First-principles data

We ran r²SCAN+U on PuPtPb<sub>2</sub>O<sub>6</sub> [C2/m, no. 12] and found that its Drude plasma energy ħΩ_p is 0.50 eV, its square root of the mean-square Fermi velocity is 1.34 ×10⁵ m/s, its product of resistivity and mean free path is 290 ×10⁻¹⁶ Ω m², its minimum plasma frequency is 0.21 eV, its maximum Drude plasma frequency is 0.73 eV and its ρλ product along the best axis is 150 ×10⁻¹⁶ Ω m².
When LiTl2MnBr5 [Cmc21] is calculated with r²SCAN+U+rVV10, the average volume per atom is 29.0 Å³ per atom.
When a substitutional Ru impurity at the Ba site (Ru<sub>Ba</sub>) in tetragonal barium titanate [P4mm, no. 99] (growth conditions most conducive to defect formation) is calculated with r²SCAN with HSE06 band edges (remark: further charges may be stable; By its imaginary polar vibration the perfect crystal would distort at 0 K, and these numbers are for the undistorted form), the formation energy with the Fermi level at midgap is 1.96 eV.
When Sn<sub>2</sub>AuAg<sub>5</sub> [Pbam, no. 55] is calculated with r2SCAN meta-GGA, the imaginary part of the interband dielectric function at 0.5 eV is 86, the imaginary part of the interband dielectric function at 0.75 eV is 49, the imaginary part of the interband dielectric function at 1 eV is 25, the imaginary part of the interband dielectric function at 1.25 eV is 17, the imaginary part of the interband dielectric function at 1.5 eV is 13 and the imaginary part of the interband dielectric function at 2 eV is 10.
We ran r2SCAN meta-GGA on AuPdSrSiGe [C2, no. 5] and found that its average volume per atom is 19.8 Å³ per atom.
We ran r²SCAN+U on Mn2O3F [C2] and found that its magnetization M is 1.17 Bohr magnetons per atom.
We ran r2SCAN meta-GGA on lakargiite (calcium zirconate) and found that its enthalpy of formation is -3.60 eV atom⁻¹. Experiment gives it a formation enthalpy of -1776 kJ/mol (powder, 298.15 K, hydrofluoric acid solution calorimetry).
When rutile chromium dioxide [P4<sub>2</sub>/mnm, no. 136] is calculated with r2SCAN meta-GGA, the average volume per atom is 9.4 Å³ per atom. When CrO2 (P42/mnm) is measured, the volume is 9.50 Å³/atom (diffraction).